DFT results

Formula & Space group & Case & Method & Atomic volume [Å3/atom] & measured \\
\hline
β-silver iodide & - & - & optB86b-vdW & 34.9 & volume 34.03 Å³/atom (diffraction) \\
PdCo4 & C2/m & - & EAM (force field) & 12.0 & - \\
SrLaPt2As2 & P-3m1 & - & DFT-r2SCAN & 23.1 & - \\
Fr2CuInCl6 & Fm-3m & - & r²SCAN+rVV10 & 26.6 & - \\
Rb2AuSb & Cmcm & - & r²SCAN+rVV10 & 36.5 & - \\
Ca2Sc3Pt4 & P21/c & - & DFT-r2SCAN & 20.8 & - \\
Fe2.25V0.75Se4 & C2/m & random-alloy phase & DFT-r2SCAN & 19.3 & - \\
RbLiRe2O8 & C2/m & - & DFT-r2SCAN & 17.4 & - \\
Na4FeRhO6 & C2 & - & r²SCAN+U & 11.0 & - \\
Cr3Mn2 & I4/mmm & - & r²SCAN+rVV10 & 13.0 & - \\
SrPbO3 (strontium plumbate) & R-3c & - & HISS & 14.3 & SrPbO3 (Pnma): volume 14.54 Å³/atom (diffraction) \\
Li7TaO6 & R3 & -0.5% (10-10) biaxial strain & DFT-HSE06 & 9.1 & - \\
Sn4STe3 & R-3m & uniaxial strain ε = +2% along [11-20] & DFT (LDA) & 28.6 & - \\
CaFeF6 & P-1 & - & r²SCAN+U & 13.8 & - \\
La (lanthanum) & Im-3m & - & vdW-DF2 & 41.5 & La (Fm-3m): volume 37.30 Å³/atom (diffraction) \\
InAlPAs & Pmm2 & +2% biaxial strain in the (001) plane & PET-OMAD-S (machine-learned potential) & 24.4 & - \\